compound  space group  case  method  remark  result  observed
IrGe  Pnma  -  r2SCAN  -  lattice constant a 5.565 Å; lattice constant b 3.581 Å; lattice constant c 6.280 Å; density 14.06 g/cm³; mean distance to the nearest neighbour 2.478 Å; mean distance from Ir to its 10 nearest neighbours 2.723 Å  a = 5.6, b = 3.494, c = 6.287 Å (295 K, powder X-ray diffraction, on the paper's own axes)
CdInBr2F  P2_1/m  -  r2SCAN+rVV10  -  field gradient Vzz (F) 2.29 ×10²¹ V/m²; field gradient's asymmetry (F) 0.52  -
Bi2Ge2O7  I-42d  Ca on Bi's site  the study of a defect (r2SCAN, against HSE06's band edges, with one trapped carrier's self-interaction removed)  -  defect's formation energy in mid-gap, under the growth that favours it -0.47 eV  -
Y8GeSi3Te4  R-3m  -  HSE06  -  theoretical band gap with spin-orbit coupling 0.00 eV  -
In3GaSe3S  Pmc21  -  HISS  -  theoretical smallest direct gap 1.792 eV; hole mass (harmonic mean over directions) 0.368 m_e  -
InAlPAs  R3m  2 GPa  TPSSh  -  theoretical band gap 2.01 eV  -
SrMnOS  Cmc21  -  r2SCAN  -  Neel temperature 220 K; mean field temperature 562 K; Curie Weiss temperature -608 K; magnon bandwidth 58 meV; fastest magnon speed 22 km/s  -
YAu  Pnma  -  r2SCAN  -  absorption of a small sphere in water (400 to 700 nm) 27 μm²/μm³; absorption of a small sphere in water (700 to 1350 nm) 6.3 μm²/μm³  -
Ba5Sb4  Cmce  -  HSE06+SOC  -  undoped Seebeck coefficient (a, 600 K) 252 μV/K; undoped Seebeck coefficient (a, 900 K) 236 μV/K; undoped Seebeck coefficient (b, 600 K) 127 μV/K; undoped Seebeck coefficient (b, 900 K) 35 μV/K; undoped Seebeck coefficient (c, 600 K) 264 μV/K; undoped Seebeck coefficient (c, 900 K) 152 μV/K  -
Mg6GaGe2  Immm  -  r2SCAN  -  states at the Fermi level 0.26 per eV per atom  -
LaTaCuSi  Cmcm  -  r2SCAN  -  density 8.38 g/cm³; energy above competing phases 48 meV/atom; cohesive energy 5.59 eV/atom; states at Fermi level 0.52 per eV per atom  -
Na6(BO4)(BO3)  P-1  (10-2) surface  r2SCAN  -  surface energy 0.48 J/m²  -
film of P2/c YTaO4(001) on F-43m GaAs(110)  -  -  r2SCAN+rVV10  -  work of separation 0.81 J/m²; shortest distance across 1.94 Å; interface dipole -0.52 eV  -
Pd7Cu  Fm-3m  -  r2SCAN  -  field gradient Vzz (Cu) 0.00 ×10²¹ V/m²  -
SnSbF5  Pbcm  -  r2SCAN+rVV10 shifted to the HSE06 gap  -  onset of direct absorption at 1 per μm 5.42 eV; theoretical onset above band gap 0.15 eV; onset of direct absorption at 10 per μm 5.61 eV; direct absorption at 589 nm 0.00 per μm; efficiency of an ideal solar cell 0.5 μm thick by direct absorption 0.0 %  -
Na4ThMo4O16  I4_1/a  -  r2SCAN  -  distance to the next valence band 0.00 eV  -
LaOI/GaS vdW heterojunction  -  -  r2SCAN+rVV10  -  binding energy 10.9 meV/Å²; spacing 3.63 Å; interface dipole -0.0267 eV  -
Ba4Sm2Cu2O9  P-4n2  -  r2SCAN+U  -  net moment without 4f moments 0.00 μB per formula unit  -
AuCr4S8  F-43m  -  r2SCAN  -  magnetisation 0.46 T; spin polarisation at Fermi level 52 %  -
CaCu4Al8  I4/mmm  -  r2SCAN  -  rms displacement along one axis at 0 K (Ca) 0.047 Å; rms displacement along one axis at 0 K (Cu) 0.044 Å; rms displacement along one axis at 0 K (Al) 0.052 Å  -
ordered Cd0.5Zn0.5S  Pna2_1  -  r2SCAN  -  formation energy -0.89 eV per atom  -
Fe3Pt4Zn  Pmmm  -  r2SCAN  -  states at Fermi level with spin-orbit coupling 0.48 per eV per atom; cohesive energy with spin-orbit coupling 4.85 eV/atom  -
ThC  P-3m1  -  r2SCAN  -  bulk modulus 130 GPa  ThC (Fm-3m): bulk modulus = 109 GPa
Sr2Al2Ge3  C2/m  -  r2SCAN  -  unscreened plasma energy of free electrons 2.16 eV; least unscreened plasma energy over polarisations 1.43 eV; lowest plasmon 13.11 eV; sunlight absorbed by an opaque piece 60 %; daylight through a 10 nm film 30 %; width of hyperbolic range 0.00 eV  -
Co3Al3Si4  Im-3m  -  r2SCAN  -  electrons per atom (filled shells, Co 3d) 8.1; band centre from the Fermi level (filled shells, Co 3d) -2.27 eV; electrons per atom (filled shells, Al 3p) 2.0; band centre from the Fermi level (filled shells, Al 3p) -4.50 eV; electrons per atom (filled shells, Si 3p) 2.7; band centre from the Fermi level (filled shells, Si 3p) -4.68 eV  -
Ag2Al2TeS3  C2  -  r2SCAN  -  electronic permittivity 5.89; ionic permittivity 2.55; refractive index 2.43; birefringence 0.091; reflectance below the gap 0.173; electronic polarisability 27.6 Å³ per formula unit  -
Hf5Fe4Ge  P4/mmm  -  LDA  -  density of states within about 0.2 eV of the Fermi level 0.521 states/eV per atom  -
amorphous B46N46H8 at 2.595 g/cm³  -  -  r2SCAN+rVV10  a learned potential made the glass; this method failed its lab check; its conductivities tend to be low  Allen-Feldman thermal conductivity (600 K) 2.62 W/(m K)  -
Sr2Pd6SnB  R-3m  -  r2SCAN  -  width of hyperbolic range 0.00 eV; mean interband ε2 from 800 to 2500 nm 32  -
Ba2InGaO5  Imma  -  r2SCAN with HSE06 band edges  -  p type limit above valence band 0.30 eV; n type limit below conduction band 0.02 eV  -
SrRuF6  C2  -  r2SCAN  -  shear modulus 17.7 GPa; Young's modulus 46.6 GPa; Poisson ratio 0.32; density 4.03 g/cm³; hydrostatic bulk modulus 40.8 GPa; universal anisotropy index 1.5  -
Ac2RhBr  R-3m  -  r2SCAN+rVV10  -  nearest neighbours (Ac–Rh) 2.96 Å; nearest neighbours (Ac–Br) 3.51 Å  -